Ca2ZrCrC2N2 [P63/mmc]
functional: r²SCAN
cell volume per atom: 13 Å^3/atom

CoP3O9 [P-1]
functional: r2SCAN+U
cell volume per atom: 13 Å^3/atom

Bi2CrSbS6 [P21/m]
functional: r2SCAN+rVV10
cell volume per atom: 22 Å^3/atom

TaCoAl5 [P4/mmm]
functional: HSE06
cell volume per atom: 15 Å^3/atom

YPtZn2Al [Imm2]
functional: r²SCAN
cell volume per atom: 18 Å^3/atom

RhSn2 [Fm-3m], +2% biaxial strain in the (001) plane
functional: WC
cell volume per atom: 22 Å^3/atom
experiment: unstrained RhSn2 (I4/mcm): volume 19.37 Å³/atom (diffraction)

GeSe2 [P-3m1]
functional: r2SCAN+rVV10
cell volume per atom: 23 Å^3/atom

PdAuAgSn2 [P3m1]
functional: HSE06
cell volume per atom: 21 Å^3/atom

Tl3TaTe4 [I-43m]
functional: r2SCAN+rVV10
cell volume per atom: 36 Å^3/atom

chalcopyrite AgGaS2 [I-42d], +0.8% biaxial strain in the (100) plane
functional: PBEsol
cell volume per atom: 21 Å^3/atom
experiment: unstrained AgGaS2 (I-42d): volume 21.30 Å³/atom (diffraction)

Sc2S3 [R-3m]
functional: rev-vdW-DF2
cell volume per atom: 22 Å^3/atom

AgZnVS3O [P1]
functional: PBEsol
cell volume per atom: 21 Å^3/atom

PbS3O10 [Pbcn]
functional: r²SCAN
cell volume per atom: 14 Å^3/atom

Te2Se [P63mc]
functional: r2SCAN+rVV10
cell volume per atom: 31 Å^3/atom

AgSbTe3 [R-3m]
functional: r2SCAN+D4
cell volume per atom: 28 Å^3/atom

GaGeSb [R-3m]
functional: HSE06
cell volume per atom: 27 Å^3/atom

Ba2IrZnS6 [Fm-3m]
functional: WC
cell volume per atom: 22 Å^3/atom

Ca4FeGa3O10 [P21/c]
functional: r2SCAN+U
cell volume per atom: 12 Å^3/atom

B1 SrO
functional: SevenNet-l3i5 (machine-learned potential)
cell volume per atom: 18 Å^3/atom
experiment: volume 17.18 Å³/atom (diffraction)

Ca4AsTe2Cl [P2/m]
functional: r2SCAN+rVV10
cell volume per atom: 29 Å^3/atom

γ-LiBO2
functional: rev-vdW-DF2
cell volume per atom: 7 Å^3/atom
experiment: LiBO2 (P21/c): volume 9.26 Å³/atom (diffraction)

CoSc6N4 [I4/mmm]
functional: r²SCAN
cell volume per atom: 13 Å^3/atom

Y3Zn2CdIn6 [C2/m]
functional: HSE06
cell volume per atom: 23 Å^3/atom

BaZn4O5 [Pmn21]
functional: r²SCAN
cell volume per atom: 13 Å^3/atom